Benchmark for BaNiS2 (P4/nmm)

Lattice constant a
- calculated, DFT (PBE): 4.413 Å
- calculated, DFT (PBEsol): 4.339 Å
- experiment: 4.44 Å (300 K, synchrotron powder XRD)
- experiment: 4.44 Å (tetragonal layered, edge-sharing NiS5 pyramids, single crystal, single-crystal x-ray diffraction)

Density
- calculated, r2SCAN+rVV10: 4.93 g/cm³
- calculated, optB86b-vdW: 5.09 g/cm³
- calculated, DFT (PBEsol): 5.238 g/cm³
- calculated, r2SCAN meta-GGA: 4.82 g/cm³
- calculated, DFT (PBE): 4.95 g/cm³
- experiment: 4.93 g/cm³ (tetragonal, single crystal, from cell volume, X-ray)
- experiment: 4.94 g/cm³ (tetragonal, single crystal, directly measured density)